{"formula": "W15Te6Se10S14", "sg": "Cm", "xc": "HSE06+D3", "calculated min. direct gap [eV]": 1.59, "bandgap calculated with spin–orbit coupling (SOC) [eV]": 0.89, "density [g/cm3]": 9.28, "E_hull (compound itself excluded from the hull) [meV atom⁻¹]": 16}
{"formula": "Hf2Zr2SiC2", "sg": "No. 63", "xc": "r2SCAN+SOC", "electronic density of states near the Fermi level (within about 0.4 eV) [states/eV per atom]": 0.421}
{"formula": "ordered CsFe2Sb0.5P1.5", "sg": "No. 38", "xc": "DFT-PBEsol", "electronic density of states near the Fermi level (within about 0.4 eV) [states/eV per atom]": 0.987}
{"formula": "BiPd2F8", "sg": "No. 12", "xc": "r2SCAN+rVV10", "DOS(E_F) [per eV per atom]": 0.10}
{"formula": "HfAgGa", "sg": "P-6m2", "xc": "DFT (r2SCAN)", "average QTAIM charge of Hf [e]": 1.35, "average QTAIM charge of Ag [e]": -0.86, "average QTAIM charge of Ga [e]": -0.50}
{"formula": "Ba3Gd2O5Br2", "sg": "No. 139", "xc": "DFT (r2SCAN)", "calculated energy gap [eV]": 3.79}
{"formula": "Cmcm TiSi2 (010)/Fm-3m Au (111) interface", "xc": "r2SCAN+rVV10", "work of separation (WoS) [J/m^2]": 2.72, "closest atomic contact across the interface [Å]": 2.69, "work function of the film minus that of the substrate [eV]": -1.21}
{"formula": "Rb2Pt(CN)4", "sg": "No. 74", "case": "free holes", "xc": "HSE06+SOC", "S (300 K, doping 1e+18 cm⁻³) [μV K⁻¹]": 657, "S (300 K, doping 1e+19 cm⁻³) [μV K⁻¹]": 458, "S (300 K, doping 1e+20 cm⁻³) [μV K⁻¹]": 257, "S (300 K, doping 1e+21 cm⁻³) [μV K⁻¹]": 40}
{"formula": "MgAuAl3", "sg": "No. 107", "xc": "DFT (r2SCAN)", "bulk modulus B [GPa]": 80}
{"formula": "RuCuAl2", "sg": "No. 67", "xc": "DFT (r2SCAN)", "remark": "elastically unstable", "single-crystal elastic constant C44 [GPa]": 89.2, "single-crystal elastic constant C55 [GPa]": -29.0, "single-crystal elastic constant C66 [GPa]": 115}
{"formula": "AlN", "sg": "F-43m", "case": "+3% shear strain between [110] and [001]", "expt.": "unstrained AlN (zinc blende, F-43m): band gap = 5.34 eV (indirect)", "xc": "hybrid DFT (HSE06)", "calculated energy gap [eV]": 4.44}
{"formula": "CaSbO2I", "sg": "P21/m", "xc": "DFT (r2SCAN)", "calculated smallest direct gap including spin–orbit coupling (SOC) [eV]": 3.60}
{"formula": "Cs2Cu2IrO6", "sg": "No. 166", "case": "Ir-193 Mossbauer data", "xc": "DFT (r2SCAN)", "iridium isomer shift referenced to metallic iridium [mm/s]": 0.93}
{"formula": "NbNS", "sg": "P21/c", "xc": "DFT (r2SCAN)", "mean atomic volume [A^3/atom]": 14.0}
{"formula": "Ta2WC3", "sg": "Immm", "case": "(130) surface", "xc": "DFT (r2SCAN)", "WF [eV]": 3.87}
{"formula": "La3YBi3", "sg": "P213", "xc": "r2SCAN+rVV10", "shortest Y–Bi bond length [Å]": 3.20, "shortest La–Bi bond length [Å]": 3.25}
{"formula": "La2C", "sg": "No. 227", "xc": "DFT (r2SCAN)", "La 5d electron count per atom (filled states)": 2.0, "La 4f electron count per atom (filled states)": 0.1, "La 4f-band center vs. E_F (occupied states) [eV]": -1.45, "C 2p electron count per atom (filled states)": 3.1, "C 2p-band center vs. E_F (occupied states) [eV]": -1.71}
{"formula": "SrBe2PAs", "sg": "No. 107", "xc": "DFT-PBEsol", "enthalpy of formation [eV per atom]": -0.67}
{"formula": "Ba2Ag3Se2S2", "sg": "I4/mmm", "case": "(100) surface, 9.5 Å film", "xc": "BEEF-vdW", "remark": "doubtful: it includes the strain energy of another functional's geometry", "surface energy per unit area [J/m^2]": 0.42}
{"formula": "Sr4TiTa3O12", "sg": "No. 229", "xc": "DFT (r2SCAN)", "lowest plasma energy E_p over electric-field directions [eV]": 4.33, "ratio of the second-largest to the largest principal plasma energy": 1, "T_vis (daylight, 200 nm thick film) [%]": 32, "negative of the ratio of the real to the imaginary part of the permittivity at 555 nm": 0.00, "reflectance at 555 nm [%]": 1, "absolute reflectance anisotropy between polarizations at 555 nm [points]": 0}
{"formula": "BiTiNbO6", "sg": "No. 1", "xc": "DFT (r2SCAN)", "hole effective mass at 21° from the normal to the ac plane [m_e]": 0.85, "effective hole mass along a direction 19° from the a axis [m_e]": 2.8, "effective mass of holes at an angle of 17° to [10−1] [m_e]": 4.1}
{"formula": "β-Zn2V2O7", "sg": "C2/m", "expt.": "volume = 12.71 Å³/atom (diffraction)", "xc": "PET-OMat-S (machine-learned potential)", "mean atomic volume [A^3/atom]": 13.1}
{"formula": "CsMgPO4·6H2O", "sg": "No. 186", "xc": "r2SCAN+rVV10", "calculated energy gap [eV]": 5.57}
{"formula": "BaMn2Ge2", "sg": "No. 139", "case": "+2% biaxial strain parallel to (001)", "xc": "DFT-PBEsol", "lattice strain perpendicular to the (001) planes [%]": -2.875}